Measured properties

formula & method & cell volume V [Å³] \\
\hline
C6H7O4Br (P-1, 36 atoms per cell, 170 K, diffraction) & experiment & 391.5 \\
Ca4Sr(PO4)3F (fluorcaphite, P63, 42 atoms per cell) & experiment & 545.4 \\